First-principles data

Compound	Symmetry	System	Functional	Remark	Result	experimental value
MnAlGe	Imm2	-	r²SCAN	-	density ρ 6.02 g/cm^3; E_compound − E_competing phases 146 meV per atom; cohesive energy 3.64 eV atom⁻¹; total DOS at the Fermi energy 0.29 per eV per atom	MnAlGe (tetragonal, P4/nmm): density = 5.65 g/cm³
Pd2Ir2S5	P-1	-	r2SCAN+rVV10	-	density ρ 8.06 g/cm^3; E_compound − E_competing phases 107 meV per atom; cohesive energy 4.77 eV atom⁻¹; total DOS at the Fermi energy 0.06 per eV per atom	-
a-Ta0.52Hf0.48O2.26	-	-	r2SCAN+rVV10	a learned potential made the glass	density ρ 8.47 g/cm^3	-
V2TeO7	P2_12_12_1	-	r²SCAN	-	density ρ 3.46 g/cm^3; E_compound − E_competing phases 14 meV per atom; cohesive energy 5.19 eV atom⁻¹	-
dolomite-type SrSn(BO3)2	R-3	-	r2SCAN+rVV10	-	density ρ 4.56 g/cm^3; E_compound − E_competing phases -5 meV per atom; cohesive energy 6.19 eV atom⁻¹	-
Cs2CaZn2S4	C2/m	-	r²SCAN	-	density ρ 3.903 g/cm^3; ⟨dNN⟩ 2.642 angstrom; lattice constant a 15.48 angstrom; unit-cell parameter b 4.043 angstrom; lattice constant c 8.093 angstrom; angle β between the conventional lattice vectors a and c 108.4 deg	-
amorphous Co0.57Sc0.12B0.31 alloy	-	-	r²SCAN	a learned potential made the glass	density ρ 6.848 g/cm^3; E_form -0.161 eV atom⁻¹	-
CaLa3Pt2	Pmc2_1	-	r²SCAN	-	density ρ 8.20 g/cm^3; E_compound − E_competing phases 27 meV per atom; cohesive energy 5.08 eV atom⁻¹; total DOS at the Fermi energy 0.87 per eV per atom	-
Zn3In	Cmcm	-	r²SCAN	-	density ρ 7.32 g/cm^3	-
VWO5	P4/n	-	r2SCAN+U+rVV10	-	density ρ 5.80 g/cm^3	-
hexagonal GaP	-	-	r²SCAN	-	density ρ 4.128 g/cm^3; ⟨dNN⟩ 2.358 angstrom; lattice constant a 3.842 angstrom; lattice constant c 6.337 angstrom; minimum distance from Ga to any other atom 2.358 angstrom	GaP (F-43m): density = 4.13 g/cm³ (theoretical density); GaP (P63mc): a = 3.839, c = 6.34 Å (nanostructure, powder X-ray diffraction)
HfTi2ZnN	P4/mmm	-	r²SCAN	-	density ρ 7.99 g/cm^3	-
Ca5Zr3Ge6SiTeO28	Pm	-	r²SCAN	-	density ρ 5.30 g/cm^3; cohesive energy 5.73 eV atom⁻¹	-
CaPd2Ga	P63/mmc	-	r²SCAN	-	density ρ 6.95 g/cm^3; E_compound − E_competing phases 52 meV per atom; cohesive energy 4.04 eV atom⁻¹; total DOS at the Fermi energy 0.39 per eV per atom	-
LiTaFe2Si2	P-3m1	-	r²SCAN	-	density ρ 7.36 g/cm^3; E_compound − E_competing phases 167 meV per atom; cohesive energy 4.93 eV atom⁻¹; total DOS at the Fermi energy 0.33 per eV per atom	-
Ca3La	R-3m	spin polarisation off	r²SCAN	-	density ρ 2.59 g/cm^3; total DOS at the Fermi energy 1.796 per eV per atom	-
Tl2Ag2TeS	P2_1/m	-	r²SCAN	-	density ρ 8.49 g/cm^3; E_compound − E_competing phases 22 meV per atom; cohesive energy 2.78 eV atom⁻¹	-
CrMoO3	P2/c	-	r2SCAN+U	-	density ρ 6.00 g/cm^3; E_compound − E_competing phases 33 meV per atom	-
a-Ge0.36As0.25Te0.39	-	-	r2SCAN+rVV10	a learned potential made the glass	density ρ 5.265 g/cm^3; elastic modulus (E) 28.296 GPa; average coordination number 3.020; average nearest-neighbor bond length 2.606 angstrom; E_form 0.075 eV atom⁻¹	-
a-Si0.32Sb0.32Te0.36	-	-	r2SCAN+rVV10	a learned potential made the glass	density ρ 4.938 g/cm^3; elastic modulus (E) 29.837 GPa; average coordination number 2.987; average nearest-neighbor bond length 2.639 angstrom; E_form 0.085 eV atom⁻¹	-
a-Ta0.55Al0.34Ba0.11O2	-	-	r2SCAN+rVV10	a learned potential made the glass	density ρ 6.153 g/cm^3; elastic modulus (E) 85.643 GPa; average coordination number of the cations 5.431; average nearest-neighbor bond length 2.059 angstrom; E_form -3.129 eV atom⁻¹	-
YAgTa2Te6	P-1	-	r2SCAN+rVV10	-	density ρ 7.71 g/cm^3; E_compound − E_competing phases 39 meV per atom; cohesive energy 4.57 eV atom⁻¹; total DOS at the Fermi energy 0.28 per eV per atom	-
amorphous Ge35S65	-	-	a learned potential	-	density ρ 2.664 g/cm^3; number density of atoms 34.685 atoms/nm³; average coordination number 2.686	-
La2CoGa10	I4/mmm	-	r²SCAN	-	density ρ 7.00 g/cm^3	-
ZnCrO(PO4)	C2/c	-	r2SCAN+U	-	density ρ 4.22 g/cm^3; E_compound − E_competing phases 54 meV per atom	-
amorphous silicon lanthanum aluminum oxynitride (La/(Si+La+Al) = 0.13, Al/(Si+La+Al) = 0.06, N/(N+O) = 0.09)	-	-	a learned potential	-	density ρ 2.901 g/cm^3; number density of atoms 69.193 atoms/nm³; average coordination number of the cations 4.347	-
amorphous aluminum silicon oxynitride (Si/(Al+Si) = 0.25, N/(N+O) = 0.11)	-	-	r2SCAN+rVV10	a learned potential made the glass	density ρ 3.039 g/cm^3; elastic modulus (E) 156.400 GPa; average coordination number of the cations 4.427; average nearest-neighbor bond length 1.786 angstrom; E_form -2.910 eV atom⁻¹	-
C6H8N2O4S	P2_1/m	-	r2SCAN+rVV10	-	density ρ 1.64 g/cm^3	-
TaNi4IrAuTe2	C2/m	-	r²SCAN	-	density ρ 11.80 g/cm^3; E_compound − E_competing phases 65 meV per atom; cohesive energy 4.87 eV atom⁻¹; total DOS at the Fermi energy 0.36 per eV per atom	-
YRhCuSi2	I-4m2	-	r²SCAN	-	density ρ 6.467 g/cm^3; ⟨dNN⟩ 2.521 angstrom; lattice constant a 4.021 angstrom; lattice constant c 9.895 angstrom; mean Rh-site bond distance (CN = 4) 2.387 angstrom	-
ScHf2Co4Ge4	Immm	-	r²SCAN	-	density ρ 9.49 g/cm^3	-
BaO	Amm2	-	r²SCAN	-	density ρ 4.46 g/cm^3; E_compound − E_competing phases 270 meV per atom; cohesive energy 4.93 eV atom⁻¹	BaO (Fm-3m): density = 5.992 g/cm³, cohesive energy = 235 kcal/mol